B1 YP by PBEsol -> average linear CTE at 300 K 8.932 ×10⁻⁶ K⁻¹, macroscopic Grüneisen parameter at 300 K 1.426, isobaric heat capacity at 300 K 45.94 J/(mol K), S(298.15 K) 54.76 J/(mol K)
rock-salt LiCl (Fm-3m) by PET-OMAD-S (machine-learned potential) -> average linear CTE at 300 K 46.29 ×10⁻⁶ K⁻¹, macroscopic Grüneisen parameter at 300 K 2.059, isobaric heat capacity at 300 K 49.90 J/(mol K), S(298.15 K) 58.22 J/(mol K) [experiment: linear thermal expansion coefficient 43 10⁻⁶/K (273 K), Grüneisen parameter 1.52 (298 K, thermal expansion), heat capacity 48.03 J/(mol K) (298.15 K), standard entropy 59.3 J/(mol K) (298.15 K, evaluated compilation)]
monoclinic KSiH₃ (P2₁/m) by PBEsol (remark: doubtful) -> average linear CTE at 300 K 58.04 ×10⁻⁶ K⁻¹, macroscopic Grüneisen parameter at 300 K 1.522, isobaric heat capacity at 300 K 78.55 J/(mol K), S(298.15 K) 95.80 J/(mol K)
cubic Ba₂ZrSnO₆ (Fm-3m) by PBEsol -> average linear CTE at 300 K 7.363 ×10⁻⁶ K⁻¹, macroscopic Grüneisen parameter at 300 K 1.472, isobaric heat capacity at 300 K 208.8 J/(mol K), S(298.15 K) 245.5 J/(mol K)
half-Heusler LiAlGe by PBEsol -> average linear CTE at 300 K 13.26 ×10⁻⁶ K⁻¹, macroscopic Grüneisen parameter at 300 K 1.176, isobaric heat capacity at 300 K 66.48 J/(mol K), S(298.15 K) 73.47 J/(mol K)
B2 ScIr by PBEsol -> average linear CTE at 300 K 7.473 ×10⁻⁶ K⁻¹, macroscopic Grüneisen parameter at 300 K 1.745, isobaric heat capacity at 300 K 46.90 J/(mol K), S(298.15 K) 63.36 J/(mol K)
A15 Mo3Ga (Pm-3n) by PET-OMAD-S (machine-learned potential) -> average linear CTE at 300 K 6.472 ×10⁻⁶ K⁻¹, macroscopic Grüneisen parameter at 300 K 1.730, isobaric heat capacity at 300 K 93.28 J/(mol K), S(298.15 K) 112.96 J/(mol K)
AlB2 (P6/mmm) by r²SCAN -> average linear CTE at 300 K 9.483 ×10⁻⁶ K⁻¹, macroscopic Grüneisen parameter at 300 K 1.734, isobaric heat capacity at 300 K 48.09 J/(mol K), S(298.15 K) 35.19 J/(mol K) [experiment: heat capacity 43.64 J/(mol K) (AlB2 type), standard entropy 34.73 J/(mol K) (298.15 K)]
antifluorite Mg₂Sn (Fm-3m) by PET-OMAD-S (machine-learned potential) -> average linear CTE at 300 K 17.09 ×10⁻⁶ K⁻¹, macroscopic Grüneisen parameter at 300 K 1.417, isobaric heat capacity at 300 K 72.54 J/(mol K), S(298.15 K) 108.15 J/(mol K) [experiment: linear thermal expansion coefficient 16 10⁻⁶/K (300 K), Grüneisen parameter 1.27 (high-temperature value, thermal expansion), heat capacity 72.5 J/(mol K) (300 K), standard entropy 24.25 cal/(mol K) (298 K)]
B1 CsF by r²SCAN -> average linear CTE at 300 K 31.80 ×10⁻⁶ K⁻¹, macroscopic Grüneisen parameter at 300 K 1.690, isobaric heat capacity at 300 K 50.88 J/(mol K), S(298.15 K) 91.20 J/(mol K) [experiment: linear thermal expansion coefficient 31.7 10⁻⁶/K, Grüneisen parameter 1.49 (NaCl structure, 298 K, thermal expansion data), heat capacity 51.1 J/(mol K) (298 K), standard entropy 92.8 J/(mol K) (298 K)]
3R-AgInO₂ by PBEsol -> average linear CTE at 300 K 6.460 ×10⁻⁶ K⁻¹, macroscopic Grüneisen parameter at 300 K 0.980, isobaric heat capacity at 300 K 83.04 J/(mol K), S(298.15 K) 106.60 J/(mol K)
WSi (P213) by r²SCAN -> average linear CTE at 300 K 6.532 ×10⁻⁶ K⁻¹, macroscopic Grüneisen parameter at 300 K 1.881, isobaric heat capacity at 300 K 45.44 J/(mol K), S(298.15 K) 56.16 J/(mol K)
cubic NaLi₃H₄ (Pm-3m) by LDA (remark: doubtful) -> average linear CTE at 300 K 33.63 ×10⁻⁶ K⁻¹, macroscopic Grüneisen parameter at 300 K 1.302, isobaric heat capacity at 300 K 127.20 J/(mol K), S(298.15 K) 100.08 J/(mol K)
tetragonal CuAg₂VTe₄ (P-42m) by PBEsol -> average linear CTE at 300 K 10.14 ×10⁻⁶ K⁻¹, macroscopic Grüneisen parameter at 300 K 0.550, isobaric heat capacity at 300 K 192.00 J/(mol K), S(298.15 K) 332.56 J/(mol K)
orthorhombic MgCdAs₄ (F222) by PBEsol -> average linear CTE at 300 K 6.644 ×10⁻⁶ K⁻¹, macroscopic Grüneisen parameter at 300 K 0.514, isobaric heat capacity at 300 K 141.72 J/(mol K), S(298.15 K) 221.04 J/(mol K)
tetragonal Ti₂Pt₂SiGe (P-4m2) by PET-OMAD-S (machine-learned potential) -> average linear CTE at 300 K 7.352 ×10⁻⁶ K⁻¹, macroscopic Grüneisen parameter at 300 K 1.639, isobaric heat capacity at 300 K 137.46 J/(mol K), S(298.15 K) 172.50 J/(mol K)
face-centered cubic Ru by r²SCAN -> average linear CTE at 300 K 8.046 ×10⁻⁶ K⁻¹, macroscopic Grüneisen parameter at 300 K 2.709, isobaric heat capacity at 300 K 24.83 J/(mol K), S(298.15 K) 32.02 J/(mol K) [experiment: Ru (P63/mmc): linear thermal expansion coefficient 6.7 10⁻⁶/K (polycrystal, 273 to 373 K), standard entropy 28.5 J/(mol K) (298.15 K, evaluated compilation); Ru (hcp, P63/mmc): heat capacity 5.8 cal/(mol K)]
cubic Zr₄PN₃ (Pm-3m) by PBEsol -> average linear CTE at 300 K 10.19 ×10⁻⁶ K⁻¹, macroscopic Grüneisen parameter at 300 K 2.526, isobaric heat capacity at 300 K 173.20 J/(mol K), S(298.15 K) 189.44 J/(mol K)
tetragonal CuInTe₂ (I-42d) by PBEsol -> average linear CTE at 300 K 7.584 ×10⁻⁶ K⁻¹, macroscopic Grüneisen parameter at 300 K 0.855, isobaric heat capacity at 300 K 97.24 J/(mol K), S(298.15 K) 173.44 J/(mol K) [experiment: linear thermal expansion coefficient 7.1 10⁻⁶/K, standard entropy 180.8 J/(mol K) (298 K, integrated from measured Cp, low-temperature calorimetry)]
A15 Nb₃Pt by PET-OMAD-S (machine-learned potential) -> average linear CTE at 300 K 7.454 ×10⁻⁶ K⁻¹, macroscopic Grüneisen parameter at 300 K 1.872, isobaric heat capacity at 300 K 97.20 J/(mol K), S(298.15 K) 148.80 J/(mol K)
cubic Ru₃Pt (Pm-3m) by PBEsol -> average linear CTE at 300 K 7.339 ×10⁻⁶ K⁻¹, macroscopic Grüneisen parameter at 300 K 2.509, isobaric heat capacity at 300 K 98.76 J/(mol K), S(298.15 K) 127.80 J/(mol K)
alpha-AgGaO₂ by r²SCAN -> average linear CTE at 300 K 7.528 ×10⁻⁶ K⁻¹, macroscopic Grüneisen parameter at 300 K 1.296, isobaric heat capacity at 300 K 79.72 J/(mol K), S(298.15 K) 87.40 J/(mol K)
cubic Ti₄NiPt₃Ge₄ (P-43m) by PBEsol -> average linear CTE at 300 K 7.270 ×10⁻⁶ K⁻¹, macroscopic Grüneisen parameter at 300 K 1.571, isobaric heat capacity at 300 K 278.5 J/(mol K), S(298.15 K) 351.2 J/(mol K), n_e − n_o 0.000
monoclinic Ca₂V₂O₇ (C2/m) by PET-OMAD-S (machine-learned potential) -> average linear CTE at 300 K 4.507 ×10⁻⁶ K⁻¹, macroscopic Grüneisen parameter at 300 K 0.461, isobaric heat capacity at 300 K 207.6 J/(mol K), S(298.15 K) 229.6 J/(mol K) [experiment: Ca2V2O7 (P-1): heat capacity 213.9 J/(mol K) (298 K), standard entropy 220.5 J/(mol K) (298 K)]
α-Ga2O3 (R-3c) by r²SCAN -> average linear CTE at 300 K 6.511 ×10⁻⁶ K⁻¹, macroscopic Grüneisen parameter at 300 K 1.452, isobaric heat capacity at 300 K 92.85 J/(mol K), S(298.15 K) 80.00 J/(mol K) [experiment: linear thermal expansion coefficient 11 10⁻⁶/K (α (corundum), powder, along c); Ga2O3 (C2/m): heat capacity 92.15 J/(mol K) (298.15 K); Ga2O3 (β, C2/m): standard entropy 20.31 cal/(mol K) (298 K)]
CaSnO3 (Cmcm) by PET-OMAD-S (machine-learned potential) -> average linear CTE at 300 K 9.434 ×10⁻⁶ K⁻¹, macroscopic Grüneisen parameter at 300 K 1.434, isobaric heat capacity at 300 K 100.70 J/(mol K), S(298.15 K) 97.75 J/(mol K) [experiment: CaSnO3 (Pnma): standard entropy 83.7 J/(mol K) (298 K)]
rutile SnO₂ by r²SCAN -> average linear CTE at 300 K 3.316 ×10⁻⁶ K⁻¹, macroscopic Grüneisen parameter at 300 K 0.805, isobaric heat capacity at 300 K 55.32 J/(mol K), S(298.15 K) 51.69 J/(mol K) [experiment: linear thermal expansion coefficient 4.19 10⁻⁶/K (tetragonal, 298 to 1273 K), Grüneisen parameter 0.88, heat capacity 53.219 J/(mol K) (cassiterite, 298 K), standard entropy 49 J/(mol K) (298 K)]
Mo (Im-3m) by r²SCAN -> average linear CTE at 300 K 4.949 ×10⁻⁶ K⁻¹, macroscopic Grüneisen parameter at 300 K 1.628, isobaric heat capacity at 300 K 23.72 J/(mol K), S(298.15 K) 28.55 J/(mol K) [experiment: linear thermal expansion coefficient 5.3 10⁻⁶/K (bcc, 298 K), Grüneisen parameter 1.57 (293 K, from expansion), heat capacity 5.61 cal/(mol K) (298.16 K), standard entropy 6.8 cal/(mol K) (298 K)]
antiperovskite Sc3BIn (Pm-3m) by PET-OMAD-S (machine-learned potential) -> average linear CTE at 300 K 6.361 ×10⁻⁶ K⁻¹, macroscopic Grüneisen parameter at 300 K 0.766, isobaric heat capacity at 300 K 112.70 J/(mol K), S(298.15 K) 157.60 J/(mol K)
tetragonal ScBiV₂O₈ (I-4m2) by PET-OMAD-S (machine-learned potential) -> average linear CTE at 300 K 6.602 ×10⁻⁶ K⁻¹, CTE perpendicular to c at 300 K 2.666 ×10⁻⁶ K⁻¹, linear thermal expansivity along c at 300 K 14.47 ×10⁻⁶ K⁻¹, macroscopic Grüneisen parameter at 300 K 1.042, isobaric heat capacity at 300 K 230.4 J/(mol K), S(298.15 K) 260.4 J/(mol K)
Te (C2) by PET-OMAD-S (machine-learned potential) -> average linear CTE at 300 K 0.790 ×10⁻⁶ K⁻¹, macroscopic Grüneisen parameter at 300 K 0.059, isobaric heat capacity at 300 K 24.51 J/(mol K), S(298.15 K) 47.59 J/(mol K) [experiment: Te (P3121): Grüneisen parameter 1.28 (298 K); Te (hexagonal (trigonal symmetry), P3121): standard entropy 11.88 cal/(mol K) (298 K); Te (hexagonal, P3121): linear thermal expansion coefficient 16.8 10⁻⁶/K (293 K), heat capacity 25.1 J/(mol K) (298 K)]
tetragonal YScS₂ (P4/mmm) by PET-OMAD-S (machine-learned potential) -> average linear CTE at 300 K 10.92 ×10⁻⁶ K⁻¹, macroscopic Grüneisen parameter at 300 K 1.626, isobaric heat capacity at 300 K 91.84 J/(mol K), S(298.15 K) 111.20 J/(mol K)